DFT results

NiAs-type PtSn [P63/mmc, No. 194]; DFT (PBEsol); intrinsic resistivity at 300 K: 8 uOhm cm
cubic ReO3, +2.4% equibiaxial strain in (001), other strain components zero; DFT (PBEsol) (remark: doubtful); intrinsic resistivity at 300 K: 7 uOhm cm; vs observed: unstrained ReO3 (Pm-3m): resistivity = 9.2 μΩ cm (295 K)